β-Ca2SiO4 (P21/c) | r²SCAN | atomic volume 12 Å^3/atom; vs lab value: volume 12.33 Å³/atom (diffraction)
TiSb2 (I4/mcm), +1.5% biaxial strain in the (001) plane | vdW-DF2 | atomic volume 25 Å^3/atom; vs lab value: unstrained TiSb2 (I4/mcm): volume 21.42 Å³/atom (293 K, diffraction)